Calculations on C2HK5N4 (P4/ncc) with HSE06 yield a theoretical bandgap energy of 5.27 eV.
Calculations on Al5C3N (P6_3/mmc) with r²SCAN yield a phonon free energy Fph(50 K) of 89 meV per atom, a phonon free energy Fph(100 K) of 89 meV per atom, a phonon free energy Fph(200 K) of 85 meV per atom, a phonon free energy Fph(298 K) of 75 meV per atom, a phonon free energy Fph(600 K) of 14 meV per atom and a phonon free energy Fph(1000 K) of -119 meV per atom.
Calculations on W2N (Pmmn) with PBEsol yield an atomic volume of 11.9 Å^3/atom.
With PBEsol, we obtain for ErCoSi (P4/nmm) a magnetic moment per atom of 0.86 μ_B/atom.
Calculations on V3OF7 (C222_1) with r2SCAN+U yield an E_f of -3.02 eV/atom.
With r²SCAN, we obtain for Mn2RuGe (F-43m) (remark: elastically unstable) a crystallographic density Dx of 8.71 g/cm3.
With r²SCAN, we obtain for the (010) surface of Ba5Nb2O10 (Cmc21) (ending in O over 2 Ba and O) a filled surface-state position with respect to the VB maximum of 0.20 eV, a surface LUMO depth below the bulk conduction band minimum of 0.20 eV and a directionally averaged tensile surface stress of 0.9 N/m.
With r2SCAN+rVV10, we obtain for CaSnSb (Cmcm) a Sn 5s electron count per atom (filled states) of 1.6, a barycentre of the filled part of the Sn 5s band referenced to the Fermi energy of -6.87 eV, a Sn 5p electron count per atom (filled states) of 2.8, a barycentre of the filled part of the Sn 5p band referenced to the Fermi energy of -2.46 eV, a Sb 5s electron count per atom (filled states) of 1.8 and a barycentre of the filled part of the Sb 5s band referenced to the Fermi energy of -9.26 eV.
With r²SCAN, we obtain for SrPd2SbAs (I4/mmm) a plasma frequency of 3.79 eV, an rms electron group velocity at EF of 5.73 ×10⁵ m/s, a ρλ of 21.7 ×10⁻¹⁶ Ω m², a smallest principal plasma frequency of 1.95 eV, a largest intraband plasma frequency of 4.44 eV and an electrical resistivity times electron mean free path (ρ·λ) for transport along the best axis of 16.1 ×10⁻¹⁶ Ω m².
With HSE06 with spin–orbit coupling, we obtain for CB electrons in zinc(II) selenide (R3m) a maximum S²σ/τ at 300 K of 1.5 ×10¹⁰ W/(m K² s), a maximum S²σ/τ at 600 K of 4.1 ×10¹⁰ W/(m K² s) and a maximum S²σ/τ at 900 K of 7.4 ×10¹⁰ W/(m K² s).
With r²SCAN, we obtain for the (110) facet of CeCr2Al20 (Fd-3m) (a half-occupied layer of CrAl termination above 2 Al) a Δz of surface Al (positive away from the slab center) of -0.30 Å and a Δz of surface Cr (positive away from the slab center) of 0.00 Å.
Calculations on cadmium(II) telluride ((111) biaxial strain, ε = +1%) with PBEsol yield a theoretical bandgap energy of 0.55 eV. When unstrained CdTe (cubic, F-43m) is measured, the band gap is 1.45 eV.
With r²SCAN, we obtain for Ca4PtCu3 (Pmm2) a bulk modulus B of 46 GPa.
Calculations on V3Mo (P4/mmm) with PBEsol yield a ρλ figure of merit for c-axis transport of 4.082 10⁻¹⁶ Ω m².
Calculations on the (010) facet of lithium gallium sulfide (Pca2_1) with r²SCAN yield a VBM depth below vacuum of 6.61 eV.
Calculations on Hf(0001)/single-layer PtS2 with r2SCAN+rVV10 (remark: the sheet didn't stay whole) yield a Wad (unrelaxed) of 5.30 J/m2, an out-of-plane spacing between the 2D layer and the electrode of 1.91 Å, a work function Φ of the contact of 4.57 eV and an E_vac(with sheet) − E_vac(without sheet) of 0.815 eV.
With r2SCAN with HSE06 band edges, we obtain for Tb replacing Ca in Ca3Ga2N4 (C2/c) (atomic position 4e: 0, 0.1, 0.25) (remark: 4f levels left out) a transition level ε(+/-) measured from the VBM of 2.85 eV and a transition level ε(+/-) measured down from the CBM of 0.33 eV.
Calculations on melt-quenched amorphous Si-Al-Hf-O-N (cation ratio Si:Al:Hf = 40:31:29, N/(N+O) = 0.1) with r2SCAN+rVV10 (remark: a learned potential made the glass) yield a harmonic heat capacity at 100 K of 0.165 J/g·K, a harmonic heat capacity at 150 K of 0.258 J/g·K, a harmonic heat capacity at 200 K of 0.337 J/g·K, a harmonic heat capacity at 250 K of 0.401 J/g·K, a harmonic heat capacity at 300 K of 0.453 J/g·K and a harmonic heat capacity at 400 K of 0.527 J/g·K.
Calculations on scandium monogermanide (Cmcm) with r²SCAN yield an orientation-averaged linear expansion coefficient α(300 K) of 11.4 ppm/°C, a mean coefficient of linear thermal expansion from 300 to 1000 K of 12.1 ppm/°C, a direction-averaged linear thermal expansivity at 300 K from a full quasi-harmonic calculation of 12.0 ppm/°C, an electronic contribution to the thermal expansion coefficient of 0.1 ppm/°C, a thermodynamic Gruneisen parameter (300 K) of 1.59 and a thermal pressure coefficient at 300 K of 3.2 MPa/K.
Calculations on Ga3AlN2P2 (P3m1) with HSE06 yield an elastic stiffness coefficient c44 of 58.89 GPa, a Poisson's ratio (Hill) of 0.260, a calculated Vickers hardness (empirical relation) of 10.44 GPa, a vL (polycrystal) of 6.954 km s⁻¹, a vt (polycrystal) of 3.961 km s⁻¹ and a θD from the mean sound velocity of 527.3 K.
Calculations on C12H8CuN8NiO4 (C2/c) with r2SCAN+rVV10 yield a closest C–H contact distance of 1.08 Å, a nearest-neighbour spacing d(N–N) of 1.15 Å, a closest C–O contact distance of 1.26 Å, a closest C–N contact distance of 1.34 Å, a nearest-neighbour spacing d(C–C) of 1.38 Å and a closest Cu–O contact distance of 1.95 Å.
Calculations on the Sc self-interstitial in orthorhombic scandium tungstate (growth conditions giving the lowest defect formation energy) with r2SCAN with HSE06 band edges (remark: further charges may be stable) yield a charge-state +3 formation energy (EF at the VB maximum) of -7.40 eV, a charge-state +2 formation energy (EF at the VB maximum) of -3.89 eV, a charge-state +1 formation energy (EF at the VB maximum) of 0.52 eV and a charge-state 0 formation energy (EF at the VB maximum) of 5.82 eV.
With PBEsol, we obtain for CsCl-type TiCo a θD from the mean sound velocity of 394.4 K. As measured, it has a Debye temperature of 400 K (from elastic constants, quoted from Siethoff).
With r²SCAN, we obtain for Sr2PdTiO6 (I4/m) a closest Ti–O contact distance of 1.94 Å, a closest Pd–O contact distance of 1.99 Å and a closest Sr–O contact distance of 2.60 Å.